Computed values

Compound  Space group  System  Functional  Result  lab value
PbS  Pnma, orthorhombic  -  a learned potential, harmonic, at constant volume, on a structure that the potential relaxed and DFT didn't  harmonic heat capacity at 298 K by a learned potential 47.8 J/(mol K)  PbS (Fm-3m): heat capacity = 49.5 J/(mol K) (298 K)
Cu$_4$MgSc  F$\bar{4}$3m, cubic  -  PBEsol, harmonic  upper bound over lower bound of the lowest phononic bandgap from DFT-PBEsol (taken as 1 without a gap) 1; phonon zero-point energy (ZPE) with the PBEsol functional 32.9 meV atom⁻¹; vibrational contribution to the entropy at T = 298 K from DFT-PBEsol 187.8 J/(mol K)  -
α-Li$_3$Sb  -  -  PET-OMAD-S (machine-learned potential)  lowest zone-centre optic mode frequency (negative when imaginary) 51.83 cm-1; coefficient of linear expansion at room temperature averaged over the three principal axes 32.65 10⁻⁶/K; linear thermal expansion coefficient perpendicular to the c axis at room temperature -15.05 10⁻⁶/K; linear thermal expansion coefficient parallel to the c axis at room temperature 128 10⁻⁶/K; Grüneisen γ(300 K) 1.468; C$_p$ at room temperature 91.72 J/(mol K)  -
BiMgSrH  R$\bar{3}$m, rhombohedral  element: Sr  PBEsol, harmonic  upper bound over lower bound of the lowest phononic bandgap from DFT-PBEsol (taken as 1 without a gap) 1.09; phonon zero-point energy (ZPE) with the PBEsol functional 50.7 meV atom⁻¹; vibrational contribution to the entropy at T = 298 K from DFT-PBEsol 134.8 J/(mol K); phonon band centre of the Sr sublattice (DFT-PBEsol) 90 cm-1; mean force constant of Sr (PBEsol) 49 N/m; PBEsol rms displacement of Sr along one axis at 0 K 0.0506 angstrom  -
ZrCo$_2$Si$_2$  I4/mmm, tetragonal  -  DFT (PBEsol)  lowest zone-centre optic mode frequency (negative when imaginary) 174.2 cm-1; coefficient of linear expansion at room temperature averaged over the three principal axes 7.390 10⁻⁶/K; Grüneisen γ(300 K) 1.634; C$_p$ at room temperature 108.70 J/(mol K); entropy at 298.15 K 113.60 J/(mol K)  -
TaNb3C4  Pm-3m  -  DFT (PBEsol)  coefficient of linear expansion at room temperature averaged over the three principal axes 5.310 10⁻⁶/K; Grüneisen γ(300 K) 1.877; C$_p$ at room temperature 148.80 J/(mol K); entropy at 298.15 K 142.32 J/(mol K)  -
Ni$_2$YSi$_2$  I4/mmm, tetragonal  -  PET-OMAD-S (machine-learned potential)  lowest zone-centre optic mode frequency (negative when imaginary) 129.3 cm-1; coefficient of linear expansion at room temperature averaged over the three principal axes 10.23 10⁻⁶/K; Grüneisen γ(300 K) 1.665; C$_p$ at room temperature 112.85 J/(mol K); entropy at 298.15 K 134.25 J/(mol K)  -
LiBO$_2$  Pna2$_1$, orthorhombic  -  a learned potential, harmonic, at constant volume, on a structure that the potential relaxed and DFT didn't  harmonic heat capacity at 298 K by a learned potential 51.6 J/(mol K)  LiBO2 (P21/c): heat capacity = 14.3 cal/(mol K) (298 K)
SrKAs  P6$_3$/mmc, hexagonal  element: Sr  r2SCAN, harmonic  upper bound over lower bound of the lowest forbidden phonon frequency range (DFT-r2SCAN, 1 if there is none) 1; zero-point energy E$_{ZP}$ from r2SCAN phonons 20.1 meV atom⁻¹; r2SCAN phonon entropy S$_{ph}$(298 K) 129.9 J/(mol K); Sr phonon band center from r2SCAN 100 cm-1; strontium mean force constant ⟨F⟩ calculated with r2SCAN 61 N/m; RMS displacement of Sr along one axis at 0 K (r2SCAN) 0.0493 angstrom  -
Na2BeN4  Aea2  -  a learned potential, harmonic, on a structure that the potential relaxed and DFT didn't  upper edge divided by lower edge of the lowest-frequency gap in the phonon spectrum computed with a machine-learning force field (1 without a gap) 1.01; zero-point vibrational energy (ZPVE) from a machine-learning interatomic potential 90.6 meV atom⁻¹; harmonic lattice entropy at 298 K from ML force field phonons 142.1 J/(mol K)  -
B2 ZnRh  -  -  DFT (PBEsol)  coefficient of linear expansion at room temperature averaged over the three principal axes 10.73 10⁻⁶/K; Grüneisen γ(300 K) 2.136; C$_p$ at room temperature 48.86 J/(mol K); entropy at 298.15 K 64.54 J/(mol K)  -
chalcopyrite AlGaAs$_2$  -  -  PET-OMAD-S (machine-learned potential)  lowest zone-centre optic mode frequency (negative when imaginary) 77.33 cm-1; coefficient of linear expansion at room temperature averaged over the three principal axes 4.431 10⁻⁶/K; Grüneisen γ(300 K) 0.524; C$_p$ at room temperature 91.24 J/(mol K); entropy at 298.15 K 124.88 J/(mol K)  -
LiI  Fm-3m  -  DFT (LDA)  coefficient of linear expansion at room temperature averaged over the three principal axes 41.61 10⁻⁶/K; Grüneisen γ(300 K) 2.006; C$_p$ at room temperature 51.18 J/(mol K); entropy at 298.15 K 80.52 J/(mol K)  linear thermal expansion coefficient = 59 10⁻⁶/K (NaCl structure, 298 K, dilatometer), Grüneisen parameter = 2.19 (NaCl structure, from thermal data), heat capacity = 51.04 J/(mol K) (298 K), standard entropy = 86.8 J/(mol K) (298.15 K, evaluated compilation)
OsMnGdH$_6$  F$\bar{4}$3m, cubic  element: H  PBEsol, harmonic  upper bound over lower bound of the lowest phononic bandgap from DFT-PBEsol (taken as 1 without a gap) 1.76; phonon zero-point energy (ZPE) with the PBEsol functional 130.3 meV atom⁻¹; vibrational contribution to the entropy at T = 298 K from DFT-PBEsol 183.6 J/(mol K); phonon band centre of the H sublattice (DFT-PBEsol) 998 cm-1; mean force constant of H (PBEsol) 80 N/m  -
NaY2AgSe4  P2/m  element: Ag  r2SCAN+rVV10, harmonic  upper bound over lower bound of the lowest forbidden phonon frequency range (DFT-r2SCAN, 1 if there is none) 1; zero-point energy E$_{ZP}$ from r2SCAN phonons 23.5 meV atom⁻¹; r2SCAN phonon entropy S$_{ph}$(298 K) 328.8 J/(mol K); harmonic vibrational heat capacity at 298 K calculated with r2SCAN 192.8 J/(mol K); Ag phonon band center from r2SCAN 40 cm-1; RMS displacement of Ag along one axis at 298 K (r2SCAN) 0.233 angstrom  -
Na2O  Fm-3m  -  DFT (PBEsol)  coefficient of linear expansion at room temperature averaged over the three principal axes 25.94 10⁻⁶/K; Grüneisen γ(300 K) 1.452; C$_p$ at room temperature 69.15 J/(mol K); entropy at 298.15 K 75.09 J/(mol K)  heat capacity = 69.1 J/(mol K) (298 K), standard entropy = 75.1 J/(mol K) (298 K)